First-principles data

formula	space group	case	theory	remark	ω_max(Γ) [1/cm]	measured
tungstia (WO3)	P2_1/c, no. 14	+3.6% shear deformation between [001] and [010]	HSE06	without LO-TO splitting	1109	-
ordered ZnS0.75Se0.25	P-4m2, no. 115	pressure: 16 GPa	PBEsol	without LO-TO splitting	396	-
K5AuO2I2	Pbam, no. 55	-	r2SCAN+rVV10	without LO-TO splitting	557	-
Ba2Ru3O10	C2/m, no. 12	-	PBEsol+U	has imaginary modes; without LO-TO splitting	742	-
orthorhombic La2CoO4	-	-	r2SCAN+U	without LO-TO splitting	686	-
YZr4O9	P1, no. 1	-	r2SCAN	without LO-TO splitting	662	-
NaCuHgSnSe4	I-4	-1.2% biaxial strain in the (110) plane	SevenNet-0 (machine-learned potential)	without LO-TO splitting	197	-
Ga3NP2	C222, no. 21	-	r2SCAN	without LO-TO splitting	522	-
Be2(AsO4)(OH)·2H2O	P21/c	-	r2SCAN+rVV10	without LO-TO splitting	3762	-
CeNF	P4/nmm, no. 129	-	r2SCAN	without LO-TO splitting	573	-
Co2Pd3Ni3	Pm	-	PET-OMat-S (machine-learned potential)	without LO-TO splitting	245	-
ScHfIrAg	F-43m	-	MACE-MPA-0 (machine-learned potential)	without LO-TO splitting	208	-
SrHfPd2Al	I-4m2, no. 119	-	HSE06	without LO-TO splitting	266	-
D022 niobium trialuminide	I4/mmm, no. 139	-	PBEsol	without LO-TO splitting	360	-
GeSi3	P2/m	-0.5% biaxial strain in the (010) plane	GFN1-xTB (tight binding)	without LO-TO splitting	449	Si0.75Ge0.25 (diamond-type random alloy, Fd-3m): highest zone-centre phonon = 502 cm⁻¹ (film, 300 K, Raman scattering)
Ta5V	Cmmm, no. 65	-	PBEsol	without LO-TO splitting	217	-
NaCu2VSe4	P-42m, no. 111	-	r2SCAN	without LO-TO splitting	360	-
CaTiN2	P4/nmm, no. 129	at the lattice parameters of CaHfN2	PBEsol	without LO-TO splitting	717	-
Sn3GeSi2	Cm, no. 8	-	PBEsol	without LO-TO splitting	369	-
potassium heptafluoroprotactinate(V) (K2PaF7)	C2/c, no. 15	-	r2SCAN	without LO-TO splitting	543	-
BiTeH	P-1, no. 2	-	LDA	without LO-TO splitting	3971	-
BaZn2Si2	P-3m1, no. 164	-	PBEsol	without LO-TO splitting	282	-
Pd8AgTe2	C2/m	-	PET-MAD-S 1.6 (machine-learned potential)	without LO-TO splitting	206	-
PbSnZn2Te4	C2/m, no. 12	-	PBEsol	without LO-TO splitting	130	-